[r2SCAN] tetragonal Al3Pd4MgSr2 (space group #115): bulk modulus = 79 GPa
[r2SCAN+D4] NaCl-type NaI: bulk modulus = 18 GPa [observed: bulk modulus 16.1 GPa (295 K, average of room-temperature measurements in Landolt-Börnstein)]
[PET-OMat-S (machine-learned potential)] tetragonal Al2BeSiN4 (space group #121): bulk modulus = 204 GPa
[r2SCAN+rVV10] tetragonal Al3GaAs4 (space group #121): bulk modulus = 77 GPa
[r2SCAN+U] clinopyroxene CrNaGe2O6: bulk modulus = 100 GPa
[PBEsol] monoclinic Bi2KRbF8 (space group #12): bulk modulus = 47 GPa
[r2SCAN] trigonal Ga4CaBaO8 (space group #162): bulk modulus = 110 GPa
[PET-OMAD-S (machine-learned potential)] monoclinic MoAs2 (space group #12), C2/m symmetry prior to optimization: bulk modulus = 144 GPa